Calculated properties

| Crystal | Space group | Case | Theory | Remark | Result | lab value |
|---|---|---|---|---|---|---|
| Cs2Lu2Sn3O10 | C2/m | - | r²SCAN | - | E_f -2.38 eV atom⁻¹ | - |
| AuZrTe5 | Cmcm | - | a learned potential, on slabs that it relaxed and DFT didn't | - | area-weighted surface energy of the Wulff shape (MLIP-relaxed slabs, no DFT relaxation) 0.28 J/m²; area fraction of the dominant facet family in the Wulff shape (MLIP-relaxed slabs, no DFT relaxation) 57 %; Wulff shape flatness (MLIP-relaxed slabs, no DFT relaxation) 3.73; elongation of the Wulff construction from slabs optimized with a machine learning interatomic potential but not with DFT 1.12; ECS sphericity from MLFF-relaxed slabs without DFT relaxation 0.70 | - |
| Na2MnTeO6 | P-31c | - | GGA-PBE | - | density 4.33 g/cm3; E_compound − E_competing phases -56 meV/atom; atomization energy per atom 4.26 eV atom⁻¹ | - |
| Mg2Al2SbSe5 | P-3m1 | - | r2SCAN+rVV10 | the crystal is unstable | reaction energy for loss of selenium as a solid 1.18 eV atom⁻¹ | - |
| CsBaScBr6 | P2_1 | - | DD-r2SCANH with spin-orbit coupling | - | DD-r²SCANH E_g(min. direct) − E_g(fundamental) 0.00 eV | - |
| EuCdBi2 | I4/mmm | - | r²SCAN | - | magnetic moment 0.00 μB/atom | - |
| magnesium metagermanate ilmenite | - | at 12 GPa | rigid-ion Morse (force field) | - | V/N 9.4 Å3/atom | MgGeO3 (R-3) at ambient pressure: volume 9.67 Å³/atom (diffraction) |
| strontium orthotellurate | R-3 | - | HSE | - | calculated minimum direct band gap 5.52 eV | - |
| Li2Ce4N4S3 | R-3m | (0001) surface | r2SCAN+rVV10 | - | surface energy per unit area 0.48 J/m² | - |
| Al4O5F2 | Amm2 | - | GGA-PBE | - | E_f -3.03 eV atom⁻¹ | - |
| KLiCa2(PO4)2 | P-3 | - | r²SCAN | - | V/N 12.2 Å3/atom | - |
| Sc3AgN | Pm-3m | - | r²SCAN | - | lowest Γ-point phonon frequency excluding acoustic modes (imaginary reported as negative) 116.0 cm-1 | - |
| EuHgBi2 | I4/mmm | - | r2SCAN+rVV10 | - | density 11.23 g/cm3; E_compound − E_competing phases 5 meV/atom; atomization energy per atom 2.62 eV atom⁻¹; DOS at E_F 0.37 per eV per atom | - |
| LaScGeH | I4/mmm | - | r²SCAN | - | density 5.36 g/cm3; E_compound − E_competing phases 31 meV/atom; atomization energy per atom 4.39 eV atom⁻¹; DOS at E_F 0.29 per eV per atom | - |
| K2LiAlSb2 | P-4m2 | - | GGA-PBE | - | E_f -0.50 eV atom⁻¹ | - |
| Heusler YPd2In | - | wavelength: 633, thickness: 10 | PBEsol, from the optical spectrum | - | conduction-electron plasma energy 5.78 eV | - |